Computed values

Q: What does GGA-PBEsol give for rhombohedral ordered InP₀.₅As₀.₅ (R3̄m)?
A: The cell volume per atom is 27.1 Å3/atom.

Task: estimate the rev-vdW-DF2 result for monoclinic Bi₃GaS₃Te₃ (Pm).
Answer: cell volume per atom 29.5 Å3/atom

Task: estimate the r²SCAN result for tetragonal Mg₂ZrCo (P4mm).
Answer: cell volume per atom 19.2 Å3/atom

Q: What does r²SCAN give for cubic magnesium phosphide (Ia3̄)?
A: The cell volume per atom is 21.7 Å3/atom.
Experimentally, it has a volume of 21.65 Å³/atom (diffraction).

Q: What does LDA give for trigonal Cu₇Au₂ (P3̄1m)?
A: The cell volume per atom is 12.4 Å3/atom.

Task: estimate the GAM result for tetragonal HfTiMoPd (P4mm).
Answer: cell volume per atom 17.3 Å3/atom

Task: estimate the r²SCAN result for cubic In₂₄Sn₅ (I4̄3m).
Answer: cell volume per atom 26.9 Å3/atom

Q: What does r2SCAN+U give for rhombohedral BaNp₆F₂₅ (R3̄m)?
A: The cell volume per atom is 14.6 Å3/atom.

Q: What does AFQMC give for zinc-blende boron arsenide?
A: The cell volume per atom is 13.6 Å3/atom.
Experiment gives it a volume of 13.63 Å³/atom (diffraction).

Q: What does r2SCAN+U give for monoclinic NaLaTaVO₆ (Pc)?
A: The cell volume per atom is 12.0 Å3/atom.

Task: estimate the r2SCAN+U result for monoclinic HfTi₂O₅ (C2/m).
Answer: cell volume per atom 12.2 Å3/atom

Task: estimate the r²SCAN result for rhombohedral Sc₄AgInGa₂ (R3̄m).
Answer: cell volume per atom 20.0 Å3/atom

Task: estimate the r2SCAN+U result for cubic AgCu₃Mn₄O₁₂ (Im3̄).
Answer: cell volume per atom 9.4 Å3/atom

Task: estimate the r²SCAN result for tetragonal CoRh₄Ir₅ (P4/mmm).
Answer: cell volume per atom 13.7 Å3/atom

Task: estimate the r²SCAN result for BaZnSbF (P4/nmm).
Answer: cell volume per atom 24.2 Å3/atom
In experiments on BaZnSbF (P4/nmm), the volume is 24.08 Å³/atom (293 K, diffraction).

Task: estimate the PET-OMat-S (machine-learned potential) result for cubic Cr₂As (Fm3̄m) (remark: not the ground state).
Answer: cell volume per atom 15.7 Å3/atom
In experiments on Cr2As (P4/nmm), the volume is 13.64 Å³/atom (diffraction).

Q: What does r²SCAN give for YScRh2Ga4 (Amm2)?
A: The cell volume per atom is 17.3 Å3/atom.

Q: What does r2SCAN+D3(BJ) give for cubic monosilane (I4̄3m) (under biaxial strain of -2.4% in the (111) plane) (remark: doubtful: two programs disagree under rVV10)?
A: The cell volume per atom is 12.6 Å3/atom.

Task: estimate the r²SCAN result for monoclinic Mg₃Nb₄O₁₂F₂ (C2/c).
Answer: cell volume per atom 11.4 Å3/atom

Q: What does GGA-PBEsol give for tetragonal ZrFe₄Si₂ (P4₂/mnm)?
A: The cell volume per atom is 12.2 Å3/atom.

Task: estimate the r²SCAN result for orthorhombic La₈MgNi₂Al (Imm2).
Answer: cell volume per atom 29.5 Å3/atom

Q: What does r2SCAN+U give for beta-cobalt pyroarsenate?
A: The cell volume per atom is 11.9 Å3/atom.
In experiments on Co2As2O7 (P-1), the volume is 11.81 Å³/atom (295 K, diffraction).

Q: What does r²SCAN give for cubic Er₄PtCd (F4̄3m)?
A: The cell volume per atom is 25.5 Å3/atom.

Task: estimate the EAM (force field) result for tetragonal Ti₂NiPtAl₁₀ (I4/mmm) (remark: doubtful: it relaxed to a cell whose proportions differ from the given one's by over 8%).
Answer: cell volume per atom 17.3 Å3/atom